{"formula": "LaOAgS (P4/nmm, 8 atoms per cell, X-ray diffraction)", "source": "measured", "volume of the conventional unit cell": "148.3 Å³, or 18.53 Å³ per atom"}
{"formula": "TbMnO3 (orthorhombic perovskite, Pnma, 20 atoms per cell, single crystal, Pbnm setting, single-crystal X-ray diffraction)", "source": "measured", "volume of the conventional unit cell": "229.5 Å³, or 11.48 Å³ per atom"}
{"formula": "PuSb (fcc, Fm-3m, Z = 4)", "source": "measured", "volume of the conventional unit cell": "243.1 Å³, or 30.39 Å³ per atom"}
{"formula": "LaAlO3 (perovskite, Pm-3m, 5 atoms per cell)", "source": "measured", "volume of the conventional unit cell": "54.01 Å³, or 10.80 Å³ per atom"}
{"formula": "Nd2NiB10 (Pbam, 26 atoms per cell, powder X-ray diffraction)", "source": "measured", "volume of the conventional unit cell": "262.4 Å³, or 10.09 Å³ per atom"}
{"formula": "ZrB2 (AlB2 type, P6/mmm, Z = 1)", "source": "measured", "volume of the conventional unit cell": "30.33 Å³, or 10.11 Å³ per atom"}
{"formula": "LiNiO2 (α-NaFeO2 type, R-3m, hexagonal axes, Z = 3, powder, 2.0% Ni in Li layer, XRD Rietveld refinement)", "source": "measured", "volume of the conventional unit cell": "101.8 Å³, or 8.48 Å³ per atom"}
{"formula": "NiPbF6 (LiSbF6 type, R-3, hexagonal axes, Z = 3, 298 K)", "source": "measured", "volume of the conventional unit cell": "329.1 Å³, or 13.71 Å³ per atom"}